Computed values

Task: estimate the PET-OMat-S (machine-learned potential) result for SnSi7 (Cm) (+1.6% biaxial strain in the (001) plane, other dimensions held) (remark: without LO-TO splitting).
Answer: highest Γ-point phonon frequency 476 cm-1

Q: What does r²SCAN give for Mg₂CuN₂ (magnesium copper nitride) (C2/m)?
A: The V/N is 13 Å3/atom.

Q: What does r²SCAN give for intermetallic ZrNiAuAl (P3̄m1)?
A: The V/N is 16 Å3/atom.

Task: estimate the r2SCAN+U result for ZrTiF₆ (zirconium titanium fluoride) (R3̄m).
Answer: mn* parallel to the (001) plane 2.1 mₑ and electron effective mass along [001] 2.4 mₑ

Task: estimate the r²SCAN result for Mg₂CdS₃ (magnesium cadmium sulfide) (Fdd2).
Answer: elastic stiffness C44 29.5 GPa, elastic stiffness C55 29.6 GPa and elastic stiffness C66 10.7 GPa

Task: estimate the r2SCAN+rVV10 result for La₂Tc₂Br (lanthanum technetium bromide) (P6₃/mmc).
Answer: imaginary part of the interband dielectric function at 3 eV 18 and imaginary part of the interband dielectric function at 5 eV 7.9

Q: What does GGA-PBEsol give for In₄Al₃P₆Sb (Cm)?
A: The theoretical electronic band gap is 1.0 eV.

Task: estimate the r2SCAN+D3(BJ) result for AuCl₃ (gold chloride) (P2₁/c).
Answer: V/N 26 Å3/atom
As measured, it has a volume of 26.81 Å³/atom (diffraction).

Task: estimate the PBE0 result for the Hf_Al–N_O complex in corundum (Al₂O₃).
Answer: pair binding energy for Hf_Al[1+] + N_O[1+] → (Hf_Al-N_O)[2+] (energy released on pairing) -0.09 eV, pair binding energy for Hf_Al[1+] + N_O[0] → (Hf_Al-N_O)[1+] (energy released on pairing) 0.11 eV, pair binding energy for Hf_Al[1+] + N_O[1-] → (Hf_Al-N_O)[0] (energy released on pairing) 0.91 eV, pair binding energy for Hf_Al[0] + N_O[1-] → (Hf_Al-N_O)[1-] (energy released on pairing) 0.21 eV and pair binding energy for Hf_Al[1-] + N_O[1-] → (Hf_Al-N_O)[2-] (energy released on pairing) -0.13 eV

Q: What does HSE06+SOC give for electrons in CaCuAs (P63/mmc)?
A: The thermopower at 900 K for a doping level of 1e+18 cm⁻³ is 104 μV/K, the thermopower at 900 K for a doping level of 1e+19 cm⁻³ is -192 μV/K, the thermopower at 900 K for a doping level of 1e+20 cm⁻³ is -374 μV/K and the thermopower at 900 K for a doping level of 1e+21 cm⁻³ is -199 μV/K.

Q: What does r2SCAN+rVV10 give for O1-NiO2 (P-3m1)?
A: The energy of cohesion is 4.46 eV per atom and the D_calc is 5.22 g/cc.

Q: What does HSE06 give for Si migration by the vacancy mechanism in BAs (F-43m) (zinc-blende, on B's site, paired with a vacancy of B, charge -2)?
A: The energy barrier for three-dimensional migration is 3.80 eV and the maximum E_saddle among steps that move the dopant is 1.77 eV.

Task: estimate the r²SCAN result for In4SnSe7 (Pc).
Answer: electronic band gap at the r2SCAN level without SOC 1.76 eV

Q: What does HSE06 give for TlNdP₄O₁₂ (P2₁/c) (remark: 4f levels left out)?
A: The theoretical electronic band gap is 6.8 eV.

Task: estimate the r2SCAN+rVV10 with HSE06 band edges result for Zn vacancy in Mg4ZnSe5 (R3m) (remark: further charges may be stable).
Answer: emission bandwidth at room temperature for electron capture by a center of charge -1 0.40 eV

Task: estimate the r2SCAN shifted to the HSE06 gap result for VO₂F (P1).
Answer: direct absorption edge (α = 1 μm⁻¹) 3.23 eV, theoretical absorption edge offset above Eg 0.22 eV, direct absorption edge (α = 10 μm⁻¹) 3.63 eV, 589 nm absorption coefficient due to k-conserving transitions 0.00 per μm and theoretical maximum power conversion efficiency of a 0.5 μm thick solar cell from direct absorption 2.8 %

Q: What does r2SCAN+rVV10 give for Rb₂ThSnTe₄ (rubidium thorium tin telluride) (P2/m)?
A: The energy above the convex hull is 6 meV per atom, the energy of cohesion is 3.85 eV per atom, the D_calc is 5.50 g/cc and the ΔHf (incl. SOC) is -1.153 eV per atom.

Q: What does r²SCAN give for Rb₃Cr(O₂)₄ (I4̄2m)?
A: The Pugh ratio (K/G) is 2.16, the longitudinal speed of sound is 3.91 km/s, the transverse sound velocity is 2.09 km/s, the average elastic wave velocity vm is 2.34 km/s, the TD is 277 K and the κL,min is 0.72 W/(m·K).

Q: What does r2SCAN+rVV10 give for Ba₂GeP₂ (P2₁/c)?
A: The elastic stiffness C44 is 21.9 GPa, the elastic stiffness C55 is 23.2 GPa, the elastic stiffness C66 is 31.2 GPa, the elastic stiffness C15 is 6.7 GPa, the elastic stiffness C25 is -8.8 GPa and the elastic stiffness C35 is 8.7 GPa.

Q: What does r2SCAN+rVV10 give for gamma-In₂S₃ (P3̄m1)?
A: The theoretical volume deformation potential of the minimum direct band gap is 1.37 eV and the bulk modulus −V(∂P/∂V) is 33.6 GPa.
As measured, In2S3 (I41/amd) has a bulk modulus of 63 GPa (powder, high-pressure X-ray diffraction).

Q: What does HSE06 give for V_Al[0] (next to 4 P) in Al₈P₆AsSb (Amm2) (32-atom simulation cell) (remark: doubtful: the run may have ended in a false, metastable or unconverged electronic or spin state)?
A: The theoretical max. energy gap near EF is 1.166 eV and the theoretical energy gap between occupied and unoccupied states is 0.000 eV.

Task: estimate the r2SCAN+rVV10 result for CdGa₄As₄S (Cm) (temperature: 300).
Answer: phonon thermal conductivity κph in the direction where it is highest, from the Boltzmann equation with r2SCAN at room temperature 15.20 W/(m·K), average lattice thermal conductivity κL at room temperature without isotope scattering (Boltzmann transport equation, r2SCAN) 12.56 W/(m·K), four-phonon scattering fraction for heat-carrying modes at room temperature from the Boltzmann transport equation with r2SCAN 12.0 %, phonon mean free path at 50% cumulative lattice thermal conductivity at room temperature (BTE, r2SCAN) 211.9 nm, aa component of the lattice thermal conductivity tensor at room temperature (BTE with r2SCAN force constants) 11.14 W/(m·K) and r2SCAN lattice thermal conductivity κL in the b direction at room temperature from the phonon Boltzmann equation 15.20 W/(m·K)

Task: estimate the HSE06 result for SrZrO2Te (P4mm).
Answer: electron band mass 0.41 mₑ

Task: estimate the r2SCAN+rVV10 with HSE06 band edges result for cubic CdSe(100) covered by tetragonal AlInAs₂(001) [zincblende (100)], coincidence cell 4 (remark: not checked against measurements).
Answer: valence band offset Ev(AlInAs₂) − Ev(CdSe) 0.40 eV and conduction band offset Ec(AlInAs₂) − Ec(CdSe) 0.40 eV